DFT results

Formula, Space group, System, Theory, Remark, Result, observed
Ru2BrCl5, Pmmn, -, r²SCAN+rVV10, -, free-carrier plasma frequency 2.18 eV; Fermi-surface rms average of vF 2.77 ×10⁵ m/s; product of electrical resistivity ρ and carrier mean free path λ 34.3 ×10⁻¹⁶ Ω m²; smallest intraband plasma frequency 0.79 eV; largest intraband plasma frequency 3.59 eV; ρ0λ along the best axis 14.3 ×10⁻¹⁶ Ω m², -
Na2ZnSn2S6, Fdd2, -, r²SCAN+rVV10 and r²SCAN, -, "maximum longitudinal piezoelectric coefficient e33* 0.43 C/m²; maximum d33 over all directions 22.6 pC/N; magnitude of the hydrostatic piezoelectric strain constant 3.6 pC/N; maximum longitudinal piezoelectric voltage coefficient 252 mV m/N; max. thickness-mode k² 5.8 %; highest transverse thin-film piezoelectric coefficient e31,f 0.52 C/m²", -
potassium pentafluoromanganate(III), P4/mmm, -, r²SCANh, not the ground state, highest spin moment of any atom 3.755 μ_B, -
barium zinc oxide, P3121, -, r²SCAN, -, V/N 16.8 Å³ per atom, volume 17.00 Å³/atom (diffraction)
CoNiRh, I4mm, -, r²SCAN, -, Co atomic magnetic moment μ(Co) 2.14 μ_B; Ni atomic magnetic moment μ(Ni) 0.90 μ_B; Rh atomic magnetic moment μ(Rh) 0.84 μ_B, -
V2O3(SeO3)2, P21/c, interstitial H, r²SCAN+rVV10 with HSE06 band edges, further charges may be stable, full width at half maximum of the emission band at 300 K for hole capture at charge 0 0.57 eV, -
CeTeCl, P4/nmm, -, HSE, -, calculated energy band gap 1.18 eV, -
Mo2NiRh, Cmmm, -, PET-OMat-S (machine-learned potential), without LO-TO splitting, highest optical phonon frequency at Γ 233 1/cm, -
MgFe6Ge6, P6/mmm, -, r²SCAN, -, largest atomic magnetic moment 2.49 μ_B; magnetic polarization J 0.00 T; magnitude of the spin polarization at the Fermi level 0.00 %; ferromagnetic stabilization energy relative to the lowest competing magnetic order -32 meV per magnetic atom, "ordered moment 1.59 μB (for Fe, powder neutron diffraction)"
Ti2NbSb, P42/mmc, -, r²SCAN, -, density 7.15 g/cm^3; decomposition energy (negative if stable) 28 meV per atom; cohesive energy Ec 4.98 eV per atom; density of states at the Fermi level 0.81 per eV per atom, -
Ti4Ta2In, C2/m, -, r²SCAN, -, bandwidth of spin-wave excitations 710 meV, -
AuTi3N2, P63/mmc, -, r²SCAN, -, ρλ along the worst axis 11.5 ×10⁻¹⁶ Ω m², -
Ca2AlRhO5, Cmc21, -, r²SCAN, -, refractive index for light polarized along the a axis 2.337; nb 2.151; nc 2.006, -
Zr6Rh5Au, Immm, -, r²SCAN, -, E_f -0.73 eV per atom, -
Ba2CaPt2, Immm, -, r²SCAN, -, L* (CIELAB colour) 68; a* (CIELAB colour) 2; b* value 0.00; CIELAB chroma C* 2, -
Cu2HfTe3, C2/m, vacancy on the Hf sublattice, r²SCAN with HSE06 band edges, further charges may be stable, "zero-phonon line (ZPL) for electron capture at q = 0 0.36 eV; dFC (electron capture, initial charge state 0) 0.80 eV; average phonon energy for electron capture in charge state 0 7 meV; lower bound on the electron–phonon coupling strength (Huang–Rhys S) for electron capture at defect charge 0 110.9; classical barrier height Eb for radiationless electron capture at defect charge 0 0.06 eV", -